When the (001) surface of NbMo2O8F [P21/m] is calculated with HSE06, as a correction to r2SCAN+rVV10, the HSE06 depth of the valence band maximum below the vacuum level is 9.74 eV and the depth of the HSE06 conduction band edge below the vacuum level at the most stable surface is 6.02 eV. When rock salt CaSe(100) is calculated with HSE06, as a correction to r2SCAN+rVV10, the HSE06 depth of the valence band maximum below the vacuum level is 5.20 eV and the depth of the HSE06 conduction band edge below the vacuum level at the most stable surface is 2.34 eV. In the lab, CaSe (Fm-3m) shows a surface electron affinity of 2.32 eV (temperature dependence of conductivity and thermionic emission). We ran HSE06, as a correction to r2SCAN+rVV10 on the (110) surface of Pb2SnO4 [Pbam] (against: water) and found that its HSE06 depth of the valence band maximum below the vacuum level is 5.05 eV and its surface electron affinity χ calculated with HSE06 is 1.91 eV.